Experimental results

According to lab measurements, ZnS (P63mc, 8 atoms per cell, diffraction) has a unit cell volume of 158 Å³.
In the laboratory, TlBr (CsCl type, Pm-3m, Z = 1) shows a unit cell volume of 61 Å³.
In the laboratory, ThO2 (fluorite, Fm-3m, Z = 4, 293 K, 15 ppm metal impurities) shows a unit cell volume of 175 Å³.
In the laboratory, KPPbS4 (Pnma, Z = 4, diffraction) shows a unit cell volume of 735 Å³.
According to lab measurements, CaLi2Sn (Fm-3m, 16 atoms per cell, single crystal, X-ray diffraction) has a unit cell volume of 334 Å³.
According to lab measurements, YbIO (P4/nmm, 6 atoms per cell) has a unit cell volume of 137 Å³.
In the laboratory, Cu10Sn3 (P63/m, 26 atoms per cell) shows a unit cell volume of 366 Å³.
According to lab measurements, H3C5BrO2 (Pna21, 44 atoms per cell, 173 K, diffraction) has a unit cell volume of 550 Å³.
In the laboratory, Fe3S (I-4, 32 atoms per cell, powder, Powder X-ray diffraction) shows a unit cell volume of 377 Å³.
In the laboratory, NbN (δ', anti-NiAs type, P63/mmc, 4 atoms per cell) shows a unit cell volume of 42 Å³.
In the laboratory, NbN (P63/mmc, 4 atoms per cell, diffraction) shows a unit cell volume of 42 Å³.
According to lab measurements, Cs (Im-3m, 2 atoms per cell, 78 K, diffraction) has a unit cell volume of 223 Å³.
In the laboratory, CeNi4Mn (cubic MgCu4Sn-type, F-43m, Z = 4, 17 K, neutron powder diffraction) shows a unit cell volume of 339 Å³.
According to lab measurements, Pd2Si (Fe2P type (C22), P-62m, 9 atoms per cell, Si-rich limit) has a unit cell volume of 127 Å³.
In the laboratory, Re (P63/mmc, 2 atoms per cell) shows a unit cell volume of 29 Å³.
According to lab measurements, ZnH10C4S2Cl2 (P21/c, Z = 4, 170 K, diffraction) has a unit cell volume of 965 Å³.
According to lab measurements, Fe3Al (D03, Fm-3m, Z = 4, XRD) has a unit cell volume of 194 Å³.
In the laboratory, Fe2O3 (R-3c, hexagonal axes, Z = 6, diffraction) shows a unit cell volume of 301 Å³.
According to lab measurements, Pb7ClF6 (P-6, Z = 2, diffraction) has a unit cell volume of 364 Å³.
According to lab measurements, CsCaF3 (cubic perovskite, Pm-3m, Z = 1) has a unit cell volume of 93 Å³.
According to lab measurements, BaCeSn2S6 (Pmc21, 40 atoms per cell, 153 K, diffraction) has a unit cell volume of 959 Å³.
According to lab measurements, Ta3N5 (Cmcm, 32 atoms per cell, diffraction) has a unit cell volume of 410 Å³.
According to lab measurements, NaBr (Fm-3m, 8 atoms per cell, 305 K, diffraction) has a unit cell volume of 213 Å³.
In the laboratory, TiO (α, face-centred cubic, Fm-3m, 8 atoms per cell) shows a unit cell volume of 73 Å³.